With DFT-r2SCAN, we obtain for a vacancy on the Al site in amorphous Al42.86O42.86N14.29 (site average, EF = Ev, relative to fcc Al metal) (remark: the same calculation in HSE06 failed its lab check in oxides; a learned potential made the glass) a formation energy E^f[X^q] at q = -1 of 8.62 eV, a formation energy E^f[X^q] at q = -2 of 9.90 eV and a formation energy E^f[X^q] at q = -3 of 11.71 eV.
Calculations on potassium perrhenate (#88) (temperature: 300 K) with DFT-r2SCAN yield a phonon thermal conductivity along the a axis of 0.91 W/m-K and a lattice contribution to the b-axis thermal conductivity of 0.91 W/m-K.
Calculations on CoSn(PO4)2 (#12) (temperature: 300, grain: 50) with Boltzmann equation in r²SCAN+U (remark: without scattering by spins) yield an average lattice thermal conductivity at room temperature from the Boltzmann transport equation with r2SCAN+U of 7.15 W/m-K, a κ_lat along the lowest-conductivity axis (T = 300 K, BTE, r²SCAN+U) of 4.23 W/m-K, a ratio of maximum to minimum directional lattice thermal conductivity at room temperature from the Boltzmann transport equation with r2SCAN+U of 2.09 and a κl,avg at room temperature and grain size d = 50 nm from r²SCAN+U of 4.1 W/m-K.
With DFT-r2SCAN, we obtain for Ac2SeO6 (#225) a DOS effective mass md* of the conduction band of 0.49 m_e, a conduction-band effective DOS at room temperature of 8.7e+18 cm⁻³, an energy separation between the two lowest conduction bands of 1.39 eV, a hole eff. mass of 2.6 m_e, a valence-band density-of-states effective mass of 14 m_e and a 300 K effective density of valence-band states NV of 1.3e+21 cm⁻³.
Calculations on Ga4N3As (#156) (-3% uniaxial strain parallel to [1-100]) with DFT (LDA) yield a computed bandgap energy of 0.00 eV.
Calculations on NiTi2Te4 (C2/m) with PET-OMat-S (machine-learned potential) yield a formation enthalpy of -0.58 eV per atom.
With DFT-r2SCAN, we obtain for NbPdAs2 (#62) a 4p orbital population per As atom (occupied states) of 3.5 and a centroid of the occupied As 4p PDOS (EF = 0) of -4.27 eV.
Calculations on RbHoP4O12 (#14) with DFT-r2SCAN yield a me* of 0.54 m_e.
Calculations on conduction electrons in thulium formate (#160) with DFT-HSE06 yield a 300 K Seebeck coefficient when doped to 1e+18 carriers per cubic centimeter of -579 μV K⁻¹, a 300 K Seebeck coefficient when doped to 1e+19 carriers per cubic centimeter of -382 μV K⁻¹, a 300 K Seebeck coefficient when doped to 1e+20 carriers per cubic centimeter of -193 μV K⁻¹ and a 300 K Seebeck coefficient when doped to 1e+21 carriers per cubic centimeter of -59 μV K⁻¹.
Calculations on La4TiO4Se4 (#12) with DFT-r2SCAN yield an energy separation ΔE to the next valence band of 0.09 eV.
With DFT-r2SCAN, we obtain for Sr2AgAl3 (#8) a phonon cutoff energy of 37 meV.
With r²SCAN+U+rVV10, we obtain for MnBr2Cl (#52) a V/N of 25.4 Å³/atom.
With DFT-r2SCAN, we obtain for BaAgAl (#12) an elastic modulus c46 of -1.8 GPa.
With DFT-r2SCAN, we obtain for the (110) surface of Y3ScO6 (Ia-3) (ending in YO3 over 2 Y, from the bulk band edges) a surface EA of 0.48 eV.
Calculations on LiMnO4·3H2O (#186) with r²SCAN+rVV10 yield a me* of 16.00 m_e.
Calculations on CaNiSn (#12) with DFT-r2SCAN yield a real part of the dielectric function at 633 nm of -2.2 and an imaginary part of the relative permittivity at 633 nm of 13.
With DFT-HSE06, we obtain for Sr on the In site (Sr<sub>In</sub>) in amorphous O-In-Ga-Zn (14.3 at.% In, 14.3 at.% Ga and 14.3 at.% Zn, balance O) (remark: this method missed its lab check; a learned potential made the glass) a σ[ε_vert(0→-1) − E_VBM] over sites of 0.30 eV.
With DFT-r2SCAN, we obtain for Mg3SeS2 (#71) a 4p orbital population per Se atom (occupied states) of 5.4, an occupied Se 4p band center relative to the valence band maximum of -1.99 eV, a 3p orbital population per S atom (occupied states) of 5.5 and an occupied S 3p band center relative to the valence band maximum of -2.33 eV.
Calculations on perovskite lanthanum lutetium oxide ((001) in-plane biaxial strain of +2%, no out-of-plane cell relaxation) with PBEsol+D3(BJ) yield a computed lowest direct bandgap of 4.146 eV. Experiment gives unstrained LaLuO3 (perovskite, Pnma) an optical gap of 5.6 eV.
With DFT-r2SCAN, we obtain for CdSnAsSb (#24) a lowest Γ-point phonon frequency excluding acoustic modes (imaginary reported as negative) of 37.24 cm-1, an average lattice thermal conductivity at room temperature of 5.017 W/m-K and a mean phonon thermal conductivity κph at room temperature, excluding phonon-isotope scattering of 5.066 W/m-K.
Calculations on triniobium octachloride (#164) with DFT-HSE06 yield a computed bandgap energy of 1.11 eV. When Nb3Cl8 (P-3m1) is measured, the optical gap is 1.12 eV (100 nm, optical absorption peak).
Calculations on Hf2GeAs (#123) with DFT-r2SCAN yield a plasma energy of 5.12 eV, a √⟨v_F²⟩ of 7.45 ×10⁵ m/s, an electrical resistivity times electron MFP of 14.4 ×10⁻¹⁶ Ω m², a min. plasma freq. of 5.00 eV, a plasma frequency along the direction where it is highest of 5.36 eV and a resistivity × MFP along the best axis of 13.5 ×10⁻¹⁶ Ω m².
Calculations on Sr3Mg7Ge4 (#12) with DFT-r2SCAN yield a real part of the dielectric function at 633 nm of 7.7 and an imaginary part of the relative permittivity at 633 nm of 19.
Calculations on amorphous 55.1SiO2–19.8Al2O3–25.1GeO2 (mol%) with r²SCAN with HSE06's shift (remark: a learned potential made the glass) yield a computed optical band gap (Tauc) of 5.612 eV and an optical constant n at 633 nm of 1.555.